{"compound": "chromium trifluoride", "space_group": "Fd-3m, No. 227", "method": "r2SCAN+U", "K_0 [GPa]": 63, "lab value": "CrF3 (R-3c): bulk modulus = 29.2 GPa (high-pressure neutron powder diffraction)"}
{"compound": "Au4 P2 Sr3", "space_group": "C2/m, No. 12", "method": "DFT (r2SCAN)", "K_0 [GPa]": 68}
{"compound": "Ce2ThCmO8", "space_group": "P4/mmm, No. 123", "method": "DFT (r2SCAN)", "K_0 [GPa]": 187}
{"compound": "WO3", "space_group": "P63", "method": "r2SCAN+U", "K_0 [GPa]": 52, "lab value": "WO3 (P21/c): bulk modulus = 27 GPa"}
{"compound": "C4 Hf2 N1 Ti1 Zr2", "space_group": "C2/m, No. 12", "method": "DFT (r2SCAN)", "K_0 [GPa]": 247}
{"compound": "Al1 Cu1 Hg2 S4", "space_group": "I-4, No. 82", "method": "DFT (r2SCAN)", "K_0 [GPa]": 71}
{"compound": "Na2HgSnS4", "space_group": "I-4", "method": "SevenNet-0 (machine-learned potential)", "K_0 [GPa]": 29}
{"compound": "Ga2 La1 Pd1 Si1", "space_group": "Imm2, No. 44", "method": "DFT (r2SCAN)", "K_0 [GPa]": 102}
{"compound": "Co5 V3", "space_group": "Cmmm, No. 65", "method": "DFT (r2SCAN)", "K_0 [GPa]": 211}
{"compound": "Ge1 Si5 Sn2", "space_group": "Pmm2, No. 25", "method": "GFN1-xTB (tight binding)", "K_0 [GPa]": 80}
{"compound": "CrB-type tantalum monoboride", "method": "DFT (r2SCAN)", "K_0 [GPa]": 301, "lab value": "bulk modulus = 302 GPa (compression measurement)"}
{"compound": "Cd1 O4 Zn3", "space_group": "R-3m, No. 166", "method": "MACE-MPA-0 (machine-learned potential)", "K_0 [GPa]": 159}
{"compound": "Ag1 Mg4 Y1", "space_group": "P-62m, No. 189", "method": "DFT (r2SCAN)", "K_0 [GPa]": 50}
{"compound": "Ca3 Ga8 Pt3", "space_group": "C2/m, No. 12", "method": "DFT (r2SCAN)", "K_0 [GPa]": 91}
{"compound": "Cu3SbS4", "space_group": "Pmn21", "method": "DFT (r2SCAN)", "K_0 [GPa]": 76}
{"compound": "Pt", "space_group": "Fm-3m", "method": "vdW-DF-cx", "K_0 [GPa]": 283, "lab value": "bulk modulus = 278.3 GPa (300 K)"}
{"compound": "Al6 Ba4 O13", "space_group": "I-43m, No. 217", "method": "DFT (PBEsol)", "K_0 [GPa]": 84}
{"compound": "F2 O6 Pt1 S2", "space_group": "P-3, No. 147", "method": "r2SCAN+rVV10", "K_0 [GPa]": 24}
{"compound": "Ga4 Pt1 W1", "space_group": "F222, No. 22", "method": "DFT (r2SCAN)", "K_0 [GPa]": 161}
{"compound": "Fe5 Ir1", "space_group": "P4/mmm, No. 123", "method": "MACE-MPA-0 (machine-learned potential)", "K_0 [GPa]": 202}
{"compound": "Co5 Li1", "space_group": "P4/mmm, No. 123", "method": "DFT (PBEsol)", "K_0 [GPa]": 138}
{"compound": "scandium aluminate", "space_group": "R-3, No. 148", "method": "DFT (r2SCAN)", "K_0 [GPa]": 217, "lab value": "ScAlO3 (orthorhombic perovskite, Pnma): bulk modulus = 218 GPa (298 K)"}
{"compound": "F2 Sr2 Te2 Zn1", "space_group": "P-4m2, No. 115", "method": "DFT (PBEsol)", "K_0 [GPa]": 50}
{"compound": "Cu3 La1 O12 Pd4", "space_group": "Im-3, No. 204", "method": "DFT (r2SCAN)", "K_0 [GPa]": 208}